DFT results

Compound & Space group & System & experimental value & Method & Remark & Result \\
\hline
Cu$_2$SrGeSe$_4$ & Ama2, No. 40 & cobalt dopant on a copper site, in the growth limit that most favours this defect & - & r2SCAN with HSE06 band edges & further charges may be stable & formation energy with Fermi level at valence band top (charge +2) 0.92 eV; formation energy with Fermi level at valence band top (charge +1) 0.03 eV; formation energy with Fermi level at valence band top (charge 0) 0.78 eV; formation energy with Fermi level at valence band top (charge -1) 2.71 eV; formation energy with Fermi level at valence band top (charge -2) 4.49 eV; formation energy with Fermi level at valence band top (charge -4) 8.05 eV \\
GaLi$_5$S$_4$ & P$\bar{4}$2m, No. 111 & - & - & r2SCANh & - & computed band gap 3.4 eV \\
Cs$_2$Te$_4$O$_9$ & I$\bar{4}$2d, No. 122 & - & - & DFT-r2SCAN & - & distance to the next valence band 0.00 eV \\
Rh$_4$ZrSr$_2$Sb$_3$ & P$\bar{4}$m2, No. 115 & - & - & DFT-r2SCAN & - & computed band gap 0.0 eV \\
Ga$_3$Mg$_9$Ca & C2/m, No. 12 & - & - & DFT-r2SCAN & - & width of hyperbolic range 0.00 eV; mean interband ε2 from 800 to 2500 nm 67 \\
AgTiZr$_2$O & P4/mmm, No. 123 & - & - & DFT-r2SCAN & - & reflectance (450 nm) 53 %; reflectance (550 nm) 53 %; reflectance (633 nm) 56 %; reflectance (650 nm) 55 % \\
Sr$_6$CaZrB$_6$O$_{18}$ & R$\bar{3}$, No. 148 & - & - & DFT-r2SCAN & - & highest phonon frequency 1380 cm-1; highest longitudinal phonon frequency at gamma 1380 cm-1; mean phonon frequency 466 cm-1; Debye temperature of the mean phonon frequency 893 K; widest phonon gap 196 cm-1; zero point energy 86.6 meV/atom \\
PdIn/InAlP$_2$ (110) interface & - & - & - & r2SCAN with HSE06 band edges & this method failed a lab check: a barrier's change between two contacts on one III–V crystal; this method failed a lab check: a barrier's change between two nitrides or other such compounds on Si or Ge & electron barrier 1.24 eV; hole barrier 0.995 eV \\
Pb$_3$O$_5$Te & Cmc2$_1$, No. 36 & - & - & r2SCAN+rVV10 & - & electrons per atom (filled shells, Te 5p) 2.0; band centre from the valence band top (filled shells, Te 5p) -4.37 eV; electrons per atom (filled shells, O 2p) 4.9; band centre from the valence band top (filled shells, O 2p) -2.61 eV \\
cubic HgTe & F$\bar{4}$3m, No. 216 & - & a = 6.453 Å & PBE+D3 & - & lattice constant a 6.545 Å \\
Pm$\bar{3}$m ScPt$_3$ (111)/R$\bar{3}$m Bi$_2$Te$_2$S (0001) junction & - & - & - & r2SCAN+rVV10 & this method failed a lab check: work of separation & work of separation 1.24 J/m² \\
BaHfWO6 & P-1 & - & - & DFT-r2SCAN & - & volume 15 Å³/atom \\